DFT results

Hf$_{2}$InP (R-3m) by DFT-r2SCAN => computed electronic band gap 0.0 eV
Co9CeSi4 (I4/mcm) by DFT-r2SCAN => computed electronic band gap 0.0 eV; vs lab value: band gap 0 eV (a metal, no gap)
Sr$_{2}$CdAs$_{2}$ (Cmc2$_{1}$) by DFT-HSE06 => computed electronic band gap 1.2 eV
CrPd3 (I4/mmm), at 2.5 GPa by TM => computed electronic band gap 0.0 eV
cadmium diarsenide (I4$_{1}$22) by DFT-HSE06 => computed electronic band gap 1.0 eV; vs lab value: band gap 1.0 eV (approximate value, crystalline)
CdHg$_{3}$STe$_{3}$ (Pmm2) by DFT-HSE06 => computed electronic band gap 0.2 eV
YbY$_{2}$Se$_{4}$ (Pnma) by DFT-HSE06 => computed electronic band gap 1.0 eV
PuCe4N5 (I4/mmm) by DFT-HSE06 => computed electronic band gap 0.0 eV